Computed values

1. monoclinic Fe₂Zr₃Sc₂ [C2/m]: r2SCAN average Sc vibrational frequency ωav 171 cm⁻¹, average Zr vibrational frequency ωav 140 cm⁻¹, average Fe vibrational frequency ωav 163 cm⁻¹
2. Fe7Ir [Im-3m]: r2SCAN average Fe vibrational frequency ωav 219 cm⁻¹, average Ir vibrational frequency ωav 147 cm⁻¹
3. glaserite-type Mo₂NaCs₃O₈: r2SCAN average Cs vibrational frequency ωav 65 cm⁻¹, average Na vibrational frequency ωav 138 cm⁻¹, average Mo vibrational frequency ωav 285 cm⁻¹, average O vibrational frequency ωav 396 cm⁻¹
4. rhombohedral BiNiO₃ (bismuth nickelate) [R3]: r2SCAN+U average Bi vibrational frequency ωav 125 cm⁻¹, average Ni vibrational frequency ωav 217 cm⁻¹, average O vibrational frequency ωav 385 cm⁻¹
5. orthorhombic AlZnON [Pca2₁]: r2SCAN average Zn vibrational frequency ωav 185 cm⁻¹, average Al vibrational frequency ωav 443 cm⁻¹, average O vibrational frequency ωav 460 cm⁻¹, average N vibrational frequency ωav 620 cm⁻¹
6. orthorhombic CoLaB₃O₇ [Cmme]: r2SCAN+U average La vibrational frequency ωav 126 cm⁻¹, average Co vibrational frequency ωav 235 cm⁻¹, average B vibrational frequency ωav 824 cm⁻¹, average O vibrational frequency ωav 556 cm⁻¹
7. Ni2SeS [Cmm2]: r2SCAN average Ni vibrational frequency ωav 178 cm⁻¹, average Se vibrational frequency ωav 151 cm⁻¹, average S vibrational frequency ωav 268 cm⁻¹
8. CuPtTeO6 [C2/c]: r2SCAN average Cu vibrational frequency ωav 167 cm⁻¹, average Pt vibrational frequency ωav 204 cm⁻¹, average Te vibrational frequency ωav 246 cm⁻¹, average O vibrational frequency ωav 484 cm⁻¹
9. tetragonal CuSr₂O₂I₂ [I4/mmm]: r2SCAN+rVV10 average Sr vibrational frequency ωav 137 cm⁻¹, average Cu vibrational frequency ωav 191 cm⁻¹, average O vibrational frequency ωav 338 cm⁻¹, average I vibrational frequency ωav 83 cm⁻¹
10. parakeldyshite (Na2ZrSi2O7) [P-1]: r2SCAN average Na vibrational frequency ωav 166 cm⁻¹, average Zr vibrational frequency ωav 233 cm⁻¹, average Si vibrational frequency ωav 595 cm⁻¹, average O vibrational frequency ωav 482 cm⁻¹
11. monoclinic ErO(OH) (erbium oxyhydroxide) [P2₁/m]: r2SCAN average Er vibrational frequency ωav 146 cm⁻¹, average O vibrational frequency ωav 415 cm⁻¹, average H vibrational frequency ωav 1591 cm⁻¹
12. triclinic MnVP₂O₈F₂ [P1̄]: r2SCAN+U average Mn vibrational frequency ωav 275 cm⁻¹, average V vibrational frequency ωav 359 cm⁻¹, average P vibrational frequency ωav 620 cm⁻¹, average O vibrational frequency ωav 515 cm⁻¹, average F vibrational frequency ωav 315 cm⁻¹
13. orthorhombic MgAg₂GeS₄ [Pmn2₁]: r2SCAN average Ag vibrational frequency ωav 69 cm⁻¹, average Mg vibrational frequency ωav 243 cm⁻¹, average Ge vibrational frequency ωav 206 cm⁻¹, average S vibrational frequency ωav 251 cm⁻¹
14. trigonal Ta₂Sr₄O₉ [P3̄c1]: r2SCAN average Sr vibrational frequency ωav 146 cm⁻¹, average Ta vibrational frequency ωav 175 cm⁻¹, average O vibrational frequency ωav 416 cm⁻¹
15. Ba7Zr(BO3)6 [R-3]: r2SCAN average Ba vibrational frequency ωav 98 cm⁻¹, average Zr vibrational frequency ωav 231 cm⁻¹, average B vibrational frequency ωav 881 cm⁻¹, average O vibrational frequency ωav 441 cm⁻¹
16. rhombohedral GaScZnO₄ [R3m]: r2SCAN average Zn vibrational frequency ωav 187 cm⁻¹, average Sc vibrational frequency ωav 262 cm⁻¹, average Ga vibrational frequency ωav 251 cm⁻¹, average O vibrational frequency ωav 454 cm⁻¹
17. monoclinic ZnCu₂SiSe₃S [Cm]: r2SCAN average Cu vibrational frequency ωav 122 cm⁻¹, average Zn vibrational frequency ωav 137 cm⁻¹, average Si vibrational frequency ωav 353 cm⁻¹, average Se vibrational frequency ωav 165 cm⁻¹, average S vibrational frequency ωav 279 cm⁻¹
18. C-type erbium disilicate: r2SCAN average Er vibrational frequency ωav 142 cm⁻¹, average Si vibrational frequency ωav 592 cm⁻¹, average O vibrational frequency ωav 495 cm⁻¹
19. AgInS2 [Pna21]: r2SCAN average Ag vibrational frequency ωav 67 cm⁻¹, average In vibrational frequency ωav 123 cm⁻¹, average S vibrational frequency ωav 247 cm⁻¹
20. orthorhombic PbBrCl (lead bromochloride) [Pnma]: r2SCAN+rVV10 average Pb vibrational frequency ωav 53 cm⁻¹, average Br vibrational frequency ωav 90 cm⁻¹, average Cl vibrational frequency ωav 158 cm⁻¹
21. cubic CoF₂ (cobalt(II) fluoride) [Pa3̄]: r2SCAN+U average Co vibrational frequency ωav 209 cm⁻¹, average F vibrational frequency ωav 303 cm⁻¹
22. monoclinic CuCr₃P₄O₁₆ [Pm]: r2SCAN+U DOS-weighted average phonon frequency ωav 502 cm⁻¹, first-moment Debye temperature 964 K, maximum phonon gap width Δω_max 169 cm⁻¹, E_ZPE 93.4 meV atom⁻¹, constant-volume specific heat (Cv, 298 K) 0.640 kJ/(kg K)
23. monoclinic BiGdO₄ [P2₁/c]: r2SCAN average Gd vibrational frequency ωav 129 cm⁻¹, average Bi vibrational frequency ωav 156 cm⁻¹, average O vibrational frequency ωav 397 cm⁻¹
24. triclinic AgPdO₅P [P1̄]: r2SCAN average Ag vibrational frequency ωav 97 cm⁻¹, average Pd vibrational frequency ωav 229 cm⁻¹, average P vibrational frequency ωav 589 cm⁻¹, average O vibrational frequency ωav 473 cm⁻¹
25. hexagonal AgCaAs [P6̄2m]: r2SCAN DOS-weighted average phonon frequency ωav 134 cm⁻¹, first-moment Debye temperature 257 K, maximum phonon gap width Δω_max 0 cm⁻¹, E_ZPE 24.9 meV atom⁻¹, constant-volume specific heat (Cv, 298 K) 0.323 kJ/(kg K) [experiment: Debye temperature = 278 K (single crystal, calorimetric, low-temperature Cp/T fit with T^3 and T^5 terms)]
26. hexagonal GdInO₃ (gadolinium indate) [P6₃cm]: r2SCAN average Gd vibrational frequency ωav 136 cm⁻¹, average In vibrational frequency ωav 178 cm⁻¹, average O vibrational frequency ωav 405 cm⁻¹
27. orthorhombic CuK₂Br₃ [Pnma]: r2SCAN+rVV10 average K vibrational frequency ωav 113 cm⁻¹, average Cu vibrational frequency ωav 95 cm⁻¹, average Br vibrational frequency ωav 96 cm⁻¹
28. Hf3Zn3C [Fd-3m]: r2SCAN average Hf vibrational frequency ωav 123 cm⁻¹, average Zn vibrational frequency ωav 157 cm⁻¹, average C vibrational frequency ωav 542 cm⁻¹
29. monoclinic PtCu₄O₅ [P2/m]: r2SCAN average Cu vibrational frequency ωav 214 cm⁻¹, average Pt vibrational frequency ωav 156 cm⁻¹, average O vibrational frequency ωav 470 cm⁻¹
30. brownmillerite GaMnCa₂O₅ [Pnma]: r2SCAN+U DOS-weighted average phonon frequency ωav 327 cm⁻¹, first-moment Debye temperature 627 K, maximum phonon gap width Δω_max 21 cm⁻¹, E_ZPE 60.8 meV atom⁻¹, constant-volume specific heat (Cv, 298 K) 0.629 kJ/(kg K)
31. MgInCrO4 [P4122]: r2SCAN+U average Mg vibrational frequency ωav 329 cm⁻¹, average In vibrational frequency ωav 181 cm⁻¹, average Cr vibrational frequency ωav 317 cm⁻¹, average O vibrational frequency ωav 457 cm⁻¹
32. Sc2In [P63/mmc]: r2SCAN average Sc vibrational frequency ωav 164 cm⁻¹, average In vibrational frequency ωav 109 cm⁻¹